Tl2AlF5 (P4/mmm, #123)
functional: r2SCAN
volumetric mass density: 6.06 g/cm3
cohesive energy: 4.44 eV/atom

NbSbS2 (P-6m2)
functional: vdW-DF-cx
volumetric mass density: 5.64 g/cm3
energy above the convex hull of competing phases: 13 meV atom⁻¹
density of states at the Fermi level: 0.22 per eV per atom

TaWN (P3m1, #156)
functional: r2SCAN
compression modulus: 319 GPa

TlCu4Ga3Cl16 (C222, #21)
functional: r2SCAN
volumetric mass density: 3.28 g/cm3
energy above the convex hull of competing phases: 59 meV atom⁻¹
cohesive energy: 2.96 eV/atom

Hf3Ir3Ge2Sb (P-62m, #189)
functional: r2SCAN
volume per atom: 17.3 Å³ per atom

ZrO(SO4) (I-4m2)
functional: r2SCAN
net magnetization: 0.00 μB/atom

wurtzite AlN (P63mc)
functional: HSE06
calculated E_g^dir: 5.62 eV
volumetric mass density: 3.28 g/cm3
energy above the convex hull of competing phases: -1506 meV atom⁻¹
lab value: band gap 6.28 eV, density 3.3 g/cm³ (ceramic, AlN > 97%)

Hf2MoRe3 (P63/mmc, #194)
functional: PBE
formation energy from the elements: -0.33 eV/atom

UMn2P2 (I4/mmm, #139)
functional: PBE
incompressibility: 181 GPa
modulus of rigidity (G): 106 GPa
elastic modulus: 267 GPa

CdCoC2O6 (R-3)
functional: r2SCAN
remark: doubtful
m_h* (harmonic average over directions): 6.657 m_0

zincite (ZnO), biaxially strained by -2.4% in the (0001) plane
functional: GW (G0W0@PBE)
calculated E_g: 1.94 eV
lab value: unstrained ZnO (P63mc): band gap 3.2 eV (bulk)

zinc-blende InP (F-43m)
functional: PBE
conduction-band effective mass: 0.05 m_0
lab value: electron mass 0.08 m_e (zincblende, 298 K)

La2Cu2O5 (Pbam, #55)
functional: r2SCAN
calculated E_g^dir: 1.09 eV

Rb2CuInBr6 (R-3, #148)
functional: r²SCAN+rVV10
volumetric mass density: 4.63 g/cm3
cohesive energy: 3.01 eV/atom

α-CuGaO2, neutral vacant Ga site, periodic cell with 28 atoms
functional: r2SCAN
avg. 1NN radial relaxation around the defect (+ outward, − inward): 0.202 angstrom
maximum atomic displacement in the host lattice: 0.202 angstrom

La2Pt2Pb (P4/mbm, #127)
functional: r²SCAN+rVV10
volumetric mass density: 11.69 g/cm3
energy above the convex hull of competing phases: -34 meV atom⁻¹
cohesive energy: 5.89 eV/atom
density of states at the Fermi level: 0.46 per eV per atom

ZnBe2Se3 (Cmc21)
functional: r2SCAN
formation energy from the elements: -0.90 eV/atom

Ti2VCN2 (P3m1)
functional: PET-MAD-S 1.6 (machine-learned potential)
lowest Γ-point phonon frequency excluding acoustic modes (imaginary reported as negative): 157.2 1/cm

CaLa2VO6 (P21/c, #14), double counting: following, kelvin: 1200
functional: PBEsol+DMFT at 1200 K, paramagnetic
energy gap from paramagnetic DMFT: 0.8 eV
maximum persistent local magnetic moment along one axis in the paramagnetic state (DMFT): 1.0 μ_B
largest equal-time local moment ⟨m_z²⟩^(1/2) from dynamical mean-field theory (DMFT): 1.52 μ_B

CsRb3Zn2O4 (Cm)
functional: PBE
formation energy from the elements: -1.22 eV/atom

half-Heusler LiMgSb (F-43m)
functional: PBEsol
net magnetization: 0.00 μB/atom

zinc-blende BP (F-43m, #216), biaxially strained by +0.75% in the (110) plane
functional: PBEsol
volumetric mass density: 2.966 g/cm3
nearest-neighbor distance averaged over all atoms: 1.962 angstrom
shortest center-to-vertex distance in the P coordination polyhedron: 1.962 angstrom
maximum distance from P to its first-shell neighbors: 1.970 angstrom
strain along the (110) plane normal: -0.191 %
lab value: unstrained BP (cubic, F-43m): density 2.97 g/cm³ (theoretical density)

Ba5Fe2Po2O6 (I4/mmm, #139)
functional: r2SCAN
net magnetization: 0.00 μB/atom

WSe2 with Nb impurities at 10^20.3 cm⁻³, grown at 1100 °C under conditions corresponding to 0.9 on a scale from anion-poor (0) to anion-rich (1)
functional: r²SCAN
log10 hole carrier concentration (cm-3): 20.30
acceptor level measured from the valence-band edge: 0.0823 eV
dopant supersaturation: -0.306 eV

SrMg2N2 (P-3m1, #164), under uniaxial strain of +1.6% in the [11-20] direction
functional: PBEsol
a: 3.612 angstrom
unit-cell edge length c: 6.304 angstrom
volumetric mass density: 3.793 g/cm3
nearest-neighbor distance averaged over all atoms: 2.269 angstrom
shortest center-to-vertex distance in the Mg coordination polyhedron: 2.159 angstrom
maximum distance from Mg to its first-shell neighbors: 2.227 angstrom
lab value: unstrained SrMg2N2 (P-3m1): a = 3.622, c = 6.359 Å

CaZrTiO5 (Pmn21)
functional: r2SCAN
volume per atom: 13.2 Å³ per atom

LaRuC2 (Cmcm)
functional: r2SCAN
volumetric mass density: 7.64 g/cm3
cohesive energy: 6.63 eV/atom
density of states at the Fermi level: 0.51 per eV per atom

spinel CdIn2Se4 (Fd-3m)
functional: r²SCAN+rVV10
volumetric mass density: 5.92 g/cm3
energy above the convex hull of competing phases: -21 meV atom⁻¹
cohesive energy: 3.20 eV/atom
lab value: CdIn2Se4 (P-42m): density 5.54 g/cm³ (direct experimental density, not x-ray)

K3Cu3P2 (R-3m, #166)
functional: r2SCAN
volume per atom: 23.1 Å³ per atom
lab value: volume 23.53 Å³/atom (diffraction)

MnCoAs2 (P-3m1, #164)
functional: r2SCAN
highest magnetic moment on any atom: 3.74 μ_B
volume magnetization μ_0M: 0.81 T
magnitude of the spin polarisation P at the Fermi energy: 51 %
FM stabilisation energy against the most favourable competing order: 52 meV per magnetic atom

Pd2Pt7Te8 (R3m, #160)
functional: r²SCAN+rVV10
net magnetization: 0.00 μB/atom

LuRu2Si2 (I4/mmm, #139)
functional: PBEsol
elastic tensor component C33: 258.8 GPa
elastic tensor component C44: 69.05 GPa
ν_H: 0.302
polycrystalline P-wave velocity: 5.537 km s⁻¹
polycrystalline shear wave velocity: 2.948 km s⁻¹
elastic Debye temperature θ_D: 389.9 K